Calculated properties

Compound, Symmetry, Case, Method, Remark, ΔEf [eV per atom], experiment
Pt2Al5O10H3, #166, -, PBE, -, -2.1, -
iridium platinum aluminum silicide IrPt3Al3Si, #146, spin polarization neglected, r2SCAN, -, -0.9, -
NbPSe3, R-3, -, r²SCAN+rVV10, -, -0.4, -
ScMoGe, P4/nmm, -, r2SCAN, -, -0.6, -
Sr2Mn2CuAs2O2, #119, -, r2SCAN, -, -1.6, -
AsS, #37, -, r²SCAN+rVV10, -, -0.1, "AsS (P21/c): formation enthalpy = -34.5 kJ/mol, or -0.179 eV per atom (at 298 K, by fluorine bomb calorimetry)"
silver vanadium oxide Ag3VO4, #161, -, r2SCAN, -, -1.2, -
Sm2Mo2C3, C2/m, -, r2SCAN, -, -0.4, -
cesium cobalt iodide Cs4Co3I12, #14, -, r²SCAN+rVV10, -, -0.8, -
PbHg2Br3Cl3, #146, -, r²SCAN+rVV10, -, -0.8, -
BAsO3, #146, -, PBE, -, -1.7, -
thallium copper selenide TlCu2Se2, #139, -, r²SCAN+rVV10, -, -0.3, "formation enthalpy = -118.6 kJ/mol (298 K, EMF of cells with a Cu+ solid electrolyte)"
GeBiSbTe4, #160, -, PBEsol, doubtful: it includes the strain energy of another functional's geometry, -0.1, -
indium antimonide InSb, #63, -, r2SCAN, -, -0.1, "InSb (zincblende, F-43m): formation enthalpy = -30.5 kJ/mol (300 K)"
cesium copper chloride CsCu2Cl3, #63, -, r²SCAN+rVV10, -, -1.2, -
sodium gallium aluminum fluoride NaGa2AlF6, #225, -, r2SCAN, -, -2.8, -
CaBiO2Br, #107, -, r²SCAN+rVV10, -, -2.2, -
orthorhombic MgSiN2, #33, -, PBE, -, -1.1, -
beta-Mn2V2O7, #12, -, HSE06, -, -2.3, -
Rb2MnTiCl6, C2/m, -, r²SCAN+U+rVV10, -, -2.0, -
hafnium titanium niobium nitride HfTiNbN3, #107, -, PBE+rVV10L, doubtful: it includes the strain energy of another functional's geometry, -1.6, -
Ti-W-Al compound Ti3W3Al2, #155, -, rev-vdW-DF2, doubtful: it includes the strain energy of another functional's geometry, -0.1, -
MgSnCl6, R-3, -, r²SCAN+rVV10, -, -1.5, -
Cs-Au-Pb compound Cs3AuPb4, #59, -, r2SCAN, -, -0.4, -
Sr-Al compound SrAl2, #129, -, r2SCAN, -, -0.3, -
GaInN2, I-42d, -, PET-OMAD-S (machine-learned potential), -, -0.3, -
Mg2SnS4, I-42m, -, r2SCAN, -, -1.1, -
R-phase BiFeO3, -, -, r²SCAN+U, -, -1.5, -
EuCl3, P63/m, -, r²SCAN+rVV10, -, -2.4, "formation enthalpy = -220.4 kcal/mol (298 K, critical evaluation of experiments)"
rubidium beryllium bromide RbBeBr3, #160, -, r2SCAN, -, -1.5, -
ordered Zr0.5Ti0.5N, #166, -, vdW-DF-cx, doubtful: it includes the strain energy of another functional's geometry, -2.2, -
thallium vanadium chloride TlVCl3, #194, -, HSE06, -, -1.6, -